{"formula": "intermetallic BaZnCd3", "sg": "I4mm", "xc": "PET-OMat-S (machine-learned potential)", "lowest optical phonon at the zone centre (negative if imaginary) [cm⁻¹]": 51.95}
{"formula": "film of tetragonal NbAs(101) on tetragonal ThSiO4(100)", "xc": "r2SCAN+rVV10", "shortest distance across [Å]": 2.12, "interface dipole [eV]": 0.77}
{"formula": "rock-salt InAs", "sg": "Fm-3m", "xc": "SevenNet-0 (machine-learned potential)", "volume [Å³ per atom]": 23.8, "expt.": "InAs (F-43m): volume = 27.79 Å³/atom (diffraction)"}
{"formula": "erbium sulfide (ErS)", "sg": "Fm-3m", "xc": "r²SCAN", "mean Bader basin volume (Er) [Å³]": 15.3, "mean Bader basin volume (S) [Å³]": 25.0}
{"formula": "La4TaN5", "sg": "I4", "xc": "HSE", "theoretical band gap [eV]": 0.00}
{"formula": "Y2Co6Al3B", "sg": "P-6m2", "case": "on the lattice of Y2Ir6Al3B", "xc": "HSE", "density of states within about 0.4 eV of the Fermi level [states/eV per atom]": 0.328, "spin polarisation near the Fermi level [%]": 39.28, "largest spin moment on one atom [μB]": 1.847}
{"formula": "Sr2UPuO6", "sg": "P21/c", "xc": "r2SCAN+U", "sizes of spin moments (with spin-orbit coupling, U) [μB]": 0.93, "sizes of spin moments (with spin-orbit coupling, Pu) [μB]": 4.12, "net spin moment (with spin-orbit coupling) [μB per formula unit]": 5.78}
{"formula": "barium iron zinc nitride (Ba2FeZnN)", "sg": "P4/mmm", "xc": "GGA-PBEsol", "remark": "not the ground state; doubtful", "volume [Å³ per atom]": 22.7}
{"formula": "AgCaSF", "sg": "P4/nmm", "xc": "r²SCAN", "electron mass (in the ab plane) [m_e]": 0.37, "electron mass (along c) [m_e]": 0.54}
{"formula": "zinc iridium tantalum oxide (ZnIrTaO6)", "sg": "P4_2nm", "case": "T = 300 K", "xc": "r²SCAN", "cubic forces at classical thermal displacements percent of harmonic": 15, "four phonon percent of heat carrying phonons scattering": 7, "tunnelling percent of conductivity": 8}
{"formula": "intermetallic Li4ZnAl3", "sg": "P-4m2", "xc": "r²SCAN", "permittivity at 633 nm (ε1)": 17, "permittivity at 633 nm (ε2)": 17}
{"formula": "intermetallic Nb6RhIr", "sg": "Pm-3", "xc": "r²SCAN", "shear modulus [GPa]": 103, "Young's modulus [GPa]": 267, "Poisson ratio": 0.30, "density [g/cm³]": 10.4, "hydrostatic bulk modulus [GPa]": 223, "universal anisotropy index": 0.57}
{"formula": "HfO2", "sg": "P42/nmc", "case": "-3% biaxial strain in the (110) plane", "xc": "HSE", "theoretical smallest direct gap [eV]": 6.239, "expt.": "unstrained HfO2 (phase not stated): smallest direct gap = 5.9 eV"}
{"formula": "intermetallic BaAg2In6", "sg": "P4/mmm", "xc": "r²SCAN", "mean Bader charge (Ba) [e]": 1.28, "mean Bader charge (Ag) [e]": -0.50, "mean Bader charge (In) [e]": -0.05}
{"formula": "FeNi2", "sg": "Immm", "xc": "r²SCAN", "magnetisation [T]": 1.50, "spin polarisation at Fermi level [%]": -55, "expt.": "FeNi2 (alloy, Fm-3m): saturation moment per atom = 1.444 μB (2 K, SQUID)"}
{"formula": "silver scandium selenide (AgScSe2)", "sg": "Fd-3m", "xc": "r²SCAN", "shear modulus [GPa]": 24, "Young's modulus [GPa]": 64}